Computed values

At the r2SCAN level, Nb₃W₂Mo (space group Cmmm) shows an E_hull of 17 meV per atom, a cohesive energy of 6.88 eV per atom, a DOS(E_F) of 0.55 per eV per atom, a Sommerfeld parameter γ from the bare DOS at E_F of 7.80 mJ/(mol K²), a ρ of 12.26 g cm⁻³ and an energy of formation including the spin-orbit interaction of -0.058 eV per atom.
According to r²SCAN+rVV10, C₆H₆Li₂O₆ (space group C2/m) has a heat capacity C_v at 50 K of 34 J/(mol K), a heat capacity C_v at 100 K of 88 J/(mol K), a heat capacity C_v at 200 K of 176 J/(mol K), a heat capacity C_v at 298 K of 240 J/(mol K), a heat capacity C_v at 600 K of 350 J/(mol K) and a heat capacity C_v at 1000 K of 412 J/(mol K).
According to r2SCAN, ZrCrAl (space group Amm2) has an E_hull of 84 meV per atom, a cohesive energy of 4.53 eV per atom, a DOS(E_F) of 0.59 per eV per atom, a Sommerfeld parameter γ from the bare DOS at E_F of 4.20 mJ/(mol K²) and a ρ of 5.37 g cm⁻³.
According to r²SCAN, harmonic, ScW₂C₃ (space group P6₃/mmc) has an upper-to-lower edge frequency ratio of the lowest phonon band gap (r2SCAN, 1 if no gap) of 1.23, a zero-point vibrational energy (ZPVE) from the r2SCAN meta-GGA of 76.9 meV per atom and a vibrational contribution to the entropy at 298 K using the r²SCAN functional of 97.2 J/(mol K).
According to PBEsol, NiAs-type IrSn has a lowest optical-branch frequency at the BZ center (negative for an imaginary mode) of 105.1 cm^-1, an orientation-averaged linear thermal expansion coefficient α_L(300 K) of 7.195 ppm/°C, a linear thermal expansion coefficient perpendicular to the c axis at 300 K of 7.119 ppm/°C, a linear thermal expansion coefficient parallel to the c axis at 300 K of 7.348 ppm/°C, a heat-capacity-weighted average of the mode Grüneisen parameters at 300 K of 1.766 and a Cp (300 K) of 49.24 J/(mol K).
At the PBEsol level, NbAl (space group Cmmm) shows a lowest optical-branch frequency at the BZ center (negative for an imaginary mode) of 172.7 cm^-1, an orientation-averaged linear thermal expansion coefficient α_L(300 K) of 7.714 ppm/°C, a heat-capacity-weighted average of the mode Grüneisen parameters at 300 K of 1.552, a Cp (300 K) of 46.08 J/(mol K) and an entropy at 298.15 K of 52.36 J/(mol K).
At the r2SCAN level, Zr₃NiIr₂ZnIn₂ (space group Amm2) shows an E_hull of 2 meV per atom, a cohesive energy of 5.38 eV per atom, a DOS(E_F) of 0.63 per eV per atom, a Sommerfeld parameter γ from the bare DOS at E_F of 13.32 mJ/(mol K²), a ρ of 10.47 g cm⁻³ and an energy of formation including the spin-orbit interaction of -0.690 eV per atom.
At the r²SCAN+rVV10 level, MnPtS4 (space group C2/m) shows a vib. entropy (50 K) of 12.0 J/(mol K), a vib. entropy (100 K) of 39.6 J/(mol K), a vib. entropy (200 K) of 101.4 J/(mol K), a vib. entropy (298 K) of 151.2 J/(mol K), a vib. entropy (600 K) of 248.4 J/(mol K) and a vib. entropy (1000 K) of 323.4 J/(mol K).
At the PBEsol+DMFT level, Co₅Zn₃ (space group Cmmm) shows an electronic specific-heat coefficient γ of 133.60 mJ/(mol K²).
According to LDA, face-centered cubic palladium (Pd) (remark: doubtful: the average over energy may be far from the value at the Fermi level itself, and can even change the other way) has a Cp (300 K) of 25.45 J/(mol K) and an entropy at 298.15 K of 35.02 J/(mol K). Experimentally, it has a heat capacity of 26 J/(mol K) (298.15 K, evaluated compilation) and a standard entropy of 37.57 J/(mol K) (298.15 K).
According to r²SCAN+rVV10, amorphous 61.3Al₂O₃-29ZrO₂-9.7SiO₂ (mol%) (remark: a learned potential made the glass) has a vibrational entropy at 300 K of 1.70 k_B per atom and a zero-point energy per atom of 87.6 meV per atom.
According to r2SCAN, Zr5CoAu2 (space group Pbam) has an E_hull of 62 meV per atom, a cohesive energy of 5.36 eV per atom, a DOS(E_F) of 0.93 per eV per atom, a Sommerfeld parameter γ from the bare DOS at E_F of 17.44 mJ/(mol K²), a ρ of 9.28 g cm⁻³ and an energy of formation including the spin-orbit interaction of -0.394 eV per atom.
According to r2SCAN, HfZrIrPd (space group F-43m) has an E_hull of 71 meV per atom, a cohesive energy of 6.62 eV per atom, a DOS(E_F) of 0.76 per eV per atom, a Sommerfeld parameter γ from the bare DOS at E_F of 7.20 mJ/(mol K²), a ρ of 13.16 g cm⁻³ and an energy of formation including the spin-orbit interaction of -0.807 eV per atom.
At the r2SCAN level, La₆AuIn₃ (space group Pnnm) shows an E_hull of 84 meV per atom, a cohesive energy of 3.95 eV per atom, a DOS(E_F) of 0.63 per eV per atom, a Sommerfeld parameter γ from the bare DOS at E_F of 14.9 mJ/(mol K²), a ρ of 7.02 g cm⁻³ and an energy of formation including the spin-orbit interaction of -0.546 eV per atom.
At the r²SCAN+rVV10 level, AgAuAl₂Te₄ (space group I-4) shows a vib. entropy (50 K) of 76.8 J/(mol K), a vib. entropy (100 K) of 157.6 J/(mol K), a vib. entropy (200 K) of 268.8 J/(mol K), a vib. entropy (298 K) of 341.6 J/(mol K), a vib. entropy (600 K) of 477.6 J/(mol K) and a vib. entropy (1000 K) of 578.4 J/(mol K).
According to PBEsol+DMFT, TaW₂Ti (space group Imm2) has an electronic specific-heat coefficient γ of 8.676 mJ/(mol K²).
According to r2SCAN, ThAgPO (space group P4/nmm) has a heat capacity C_v at 50 K of 28.4 J/(mol K), a heat capacity C_v at 100 K of 55.2 J/(mol K), a heat capacity C_v at 200 K of 80.8 J/(mol K), a heat capacity C_v at 298 K of 90.0 J/(mol K), a heat capacity C_v at 600 K of 97.2 J/(mol K) and a heat capacity C_v at 1000 K of 98.8 J/(mol K).
According to r2SCAN, ZnPt₂RhO₆ (space group Cmmm) has an E_hull of 69 meV per atom, a cohesive energy of 4.39 eV per atom, a DOS(E_F) of 0.34 per eV per atom, a Sommerfeld parameter γ from the bare DOS at E_F of 8.0 mJ/(mol K²), a ρ of 9.79 g cm⁻³ and an energy of formation including the spin-orbit interaction of -0.876 eV per atom.
At the PBEsol+DMFT level, a thin (110)-oriented layer of IrRh₄ (slab thickness ca. 8 Å, Miller indices {210} referred to the underlying cubic lattice) shows an electronic specific-heat coefficient γ of 18.615 mJ/(mol K²).
At the PBEsol+DMFT level, Sc3Hf3MnTeSe (space group P-6) shows an electronic specific-heat coefficient γ of 32.103 mJ/(mol K²).
At the r²SCAN+rVV10 level, La₈SiSe₄S₃ (space group R-3m) shows an E_hull of 6 meV per atom, a cohesive energy of 5.86 eV per atom, a DOS(E_F) of 0.47 per eV per atom, a Sommerfeld parameter γ from the bare DOS at E_F of 17.8 mJ/(mol K²) and a ρ of 5.88 g cm⁻³.
At the r2SCAN level, ScTaAl₂ (space group P4/mmm) shows an E_hull of 73 meV per atom, a cohesive energy of 5.15 eV per atom, a DOS(E_F) of 0.37 per eV per atom, a Sommerfeld parameter γ from the bare DOS at E_F of 3.52 mJ/(mol K²), a ρ of 6.55 g cm⁻³ and an energy of formation including the spin-orbit interaction of -0.361 eV per atom.
At the r2SCAN level, MgCrRh₂ (space group P4/mmm) shows an E_hull of 27 meV per atom, a cohesive energy of 4.32 eV per atom, a DOS(E_F) of 0.76 per eV per atom, a Sommerfeld parameter γ from the bare DOS at E_F of 7.20 mJ/(mol K²) and a ρ of 8.28 g cm⁻³.
At the r²SCAN+U level, Sr₃Mn₂FeO₉ (space group P-3m1) shows a vib. entropy (50 K) of 15 J/(mol K), a vib. entropy (100 K) of 72 J/(mol K), a vib. entropy (200 K) of 204 J/(mol K), a vib. entropy (298 K) of 316 J/(mol K), a vib. entropy (600 K) of 549 J/(mol K) and a vib. entropy (1000 K) of 734 J/(mol K).